DFT results

Formula & Symmetry & Case & Functional & Result & experimental value \\
\hline
SrAt$_{2}$ & P-3m1, #164 & - & DD-RSH-CAM & calculated smallest valence-to-conduction band gap at the same k-point 4.728 eV & - \\
Ba2MgF6 & I4/mmm & +1.5% biaxial strain in the (001) plane & DFT (PBEsol) & calculated smallest valence-to-conduction band gap at the same k-point 6.946 eV & - \\
BaPbTe2 & R-3m & - & DFT (LDA) & calculated smallest valence-to-conduction band gap at the same k-point 1.494 eV & - \\
Ti$_{4}$Ru$_{6}$Bi$_{2}$SbAs & Cm, #8 & -2% (001) biaxial strain & hybrid DFT (HSE06) & calculated smallest valence-to-conduction band gap at the same k-point 0.779 eV & - \\
RbBiSTe & R3m, #160 & - & DD-PBE0 & calculated smallest valence-to-conduction band gap at the same k-point 2.035 eV & - \\
Pb$_{4}$SnSe$_{5}$ & R-3m, #166 & pressurized to 1.5 GPa & GW (G₀W₀@r²SCAN) & calculated smallest valence-to-conduction band gap at the same k-point 0.280 eV & - \\
FrZnBi & P-6m2, #187 & (11-20)-oriented surface, 11.7 Å thick film & DFT (PBEsol) & calculated smallest valence-to-conduction band gap at the same k-point 0.455 eV & - \\
LiYTe$_{2}$ & P3m1, #156 & - & DD-r²SCANH & calculated smallest valence-to-conduction band gap at the same k-point 3.297 eV & - \\
Al$_{2}$AsSb & Pmn2$_{1}$, #31 & pressurized to 6 GPa & r²SCAN+D3(BJ) & calculated smallest valence-to-conduction band gap at the same k-point 1.044 eV & - \\
ZrFeRhGa & F-43m & at 6 GPa & hybrid DFT (HSE06) & calculated smallest valence-to-conduction band gap at the same k-point 0.872 eV & - \\
Sn2O3 & P21/c & -1.5% biaxial strain in the (001) plane & RS-DDH & calculated smallest valence-to-conduction band gap at the same k-point 2.550 eV & - \\
In2Ti2O7 & C2/m & -1% biaxial strain in the (001) plane & CAM-B3LYP+SOC & calculated smallest valence-to-conduction band gap at the same k-point 8.021 eV; strain energy 1.991 meV atom⁻¹; average in-plane stress (tensile positive) -2.349 GPa & - \\
Cd5S3Te2 & R3m & (11-20) surface, 6.4 Å film & DFT (PBEsol) & calculated smallest valence-to-conduction band gap at the same k-point 1.550 eV & - \\
ScAgCr$_{2}$O$_{8}$ & I-4m2, #119 & pressurized to 12 GPa & hybrid DFT (HSE06) & calculated smallest valence-to-conduction band gap at the same k-point 1.443 eV; m$_{h}$* (harmonic average over directions) 1.760 m₀ & - \\
RbNa$_{5}$As$_{2}$ & Immm, #71 & (010)-oriented surface, 4.5 Å thick film & TASK & calculated smallest valence-to-conduction band gap at the same k-point 1.328 eV & - \\
Na$_{4}$BaAs$_{2}$ & R-3m, #166 & (10-10)-plane biaxial strain: +3%, cell clamped out of plane & DFT (PBEsol) & calculated smallest valence-to-conduction band gap at the same k-point 0.371 eV & - \\
BaAs$_{3}$ & P2$_{1}$/c, #14 & - & hybrid DFT (HSE06) & calculated smallest valence-to-conduction band gap at the same k-point 1.853 eV; median optical excitation energy 3.979 eV & - \\
Mo2WSe6 & Cm & - & GLLB-SC & calculated smallest valence-to-conduction band gap at the same k-point 1.706 eV & - \\
C$_{4}$Te$_{6}$ & P2$_{1}$/c, #14 & - & DD-RSH-CAM+SOC & calculated smallest valence-to-conduction band gap at the same k-point 0.984 eV; median optical excitation energy 2.973 eV & - \\
chalcopyrite CdGeP$_{2}$ & - & -0.5% (001) biaxial strain & PBE0 & calculated smallest valence-to-conduction band gap at the same k-point 2.385 eV; strain energy 0.371 meV atom⁻¹; average in-plane stress (tensile positive) -0.532 GPa & unstrained CdGeP2 (I-42d): band gap = 1.8 eV \\
CsLaHgBr$_{6}$ & P312, #149 & pressurized to 1 GPa & DD-r²SCANH & calculated smallest valence-to-conduction band gap at the same k-point 4.537 eV & - \\
CaMgO$_{2}$ & P4/nmm, #129 & - & r²SCAN-L & calculated smallest valence-to-conduction band gap at the same k-point 3.454 eV & - \\
HgZnTe2 & P3m1 & - & LC-ωPBE & calculated smallest valence-to-conduction band gap at the same k-point 5.126 eV & - \\
Sn$_{2}$GeSiO$_{8}$ & Cmm2, #35 & - & MS2 & calculated smallest valence-to-conduction band gap at the same k-point 1.989 eV & - \\
Si$_{3}$GeSn$_{2}$ & I-4m2, #119 & +1% (001) biaxial strain & B3LYP & calculated smallest valence-to-conduction band gap at the same k-point 1.065 eV & - \\
HfTeSe$_{4}$ & P2/m, #10 & freestanding sheet, 2 monolayers & vdW-DF2 & calculated smallest valence-to-conduction band gap at the same k-point 1.003 eV & - \\
LiSr$_{2}$CuBi$_{2}$ & P-6m2, #187 & - & TPSSh & calculated smallest valence-to-conduction band gap at the same k-point 0.279 eV & - \\
In$_{2}$GaP$_{3}$ & P3m1, #156 & (0001)-plane biaxial strain: -2.25%, cell clamped out of plane & DD-RSH-CAM & calculated smallest valence-to-conduction band gap at the same k-point 1.512 eV & - \\
SrLa2ZrO6 & R3 & - & optB86b-vdW & calculated smallest valence-to-conduction band gap at the same k-point 4.390 eV & - \\
Cs$_{3}$Rb$_{5}$Te$_{4}$ & Pm, #6 & - & hybrid DFT (HSE06) & calculated smallest valence-to-conduction band gap at the same k-point 2.438 eV & - \\
Fr$_{2}$Cs$_{3}$NaH$_{6}$ & Cm, #8 & - & r²SCAN+SOC & calculated smallest valence-to-conduction band gap at the same k-point 2.405 eV & - \\
PN$_{2}$F$_{5}$ & P1, #1 & - & DD-RSH-CAM & calculated smallest valence-to-conduction band gap at the same k-point 15.52 eV & - \\